compound	space group	case	method	remark	mean atomic volume [Å³/atom]	measured
Ir₃SiY₂	R-3m	-	r²SCAN	-	17	-
ZrNb3Si2	Fmm2	-1% biaxial strain in the (010) plane	r²SCAN	-	17	-
K2PtCl6-type Cl₆Rb₂W	-	-	PET-OMAD-S (machine-learned potential)	-	27	volume = 27.42 Å³/atom (293 K, diffraction)
Ca2Ge(PO4)2·2H2O	P-1	-	r²SCAN	-	11	-
MgO₄Y₂	Fd-3m	-	PBEsol	-	14	-
InGaP2	Pmc21	-	HSE06	-	23	-
Ac₄LaPt₄	C2/m	-	r²SCAN	-	30	-
Co₂N₂U	R-3m	-	r²SCAN	-	14	-
O₁₀Y₆	C2/m	-	r²SCAN	-	13	-
Cu₃V	P6₃/mmc	-	PET-OMat-S (machine-learned potential)	-	12	-
Cu₂FeO₇Sc₃	R3m	-	r2SCAN+U	-	12	-
Ge₂PdPt	P-3m1	-	r²SCAN	-	17	-
NaAu	Cmcm	-	SOGGA11	-	22	-
F₄Fe₃O₂	C2	-	r2SCAN+U	-	11	-
MgGaSiN3	Cc	-	r²SCAN	-	11	-
Ni2Fe2Co2Pd	Cm	R3m order with 0% unlike pairs	EAM (force field)	-	12	-
Au₅GaMn	Cmcm	-	r²SCAN	-	18	-
AgLa₃	Imm2	-	r²SCAN	-	32	-
Th3P4-type hafnium(IV) nitride	-	-	r²SCAN	-	11	volume = 10.75 Å³/atom (diffraction)
Mg₅SSeTe₃	R3m	-1.6% axial strain in the [0001] direction	r²SCAN	-	30	-
Ag2IrO5	C2/c	-	r²SCAN	-	12	-
Au3Cu	Cmmm	-	EAM (force field)	-	16	Au3Cu (Pm-3m): volume = 17.07 Å³/atom (diffraction)
Am₂N₄U	Pbam	-	r²SCAN	-	15	-
Ni₃O₉Sr₄	P321	-	r2SCAN+U	-	13	-
AgCaSb	P-62m	-	r²SCAN	-	25	AgCaSb (Pnma): volume = 24.75 Å³/atom (diffraction)
MnZr2Se4	C2/m	-	r²SCAN	-	22	-
Hf₃S₈Ti	R-3m	-	LDA	-	21	-
AlGe₂O₆Ta	R3	-	rev-vdW-DF2	-	14	-
AcPuPO2	Cmcm	-	r²SCAN	-	19	-
Ba2SrB3O3N3	Cc	-	HSE06	-	15	-
CdSe₄TeZn₄	R3m	-	HSE06	-	25	-
C₄H₁₀	P2₁/c	-2.4% equibiaxial strain in (001)	HSE06+D3	doubtful: two programs disagree under rVV10	7	-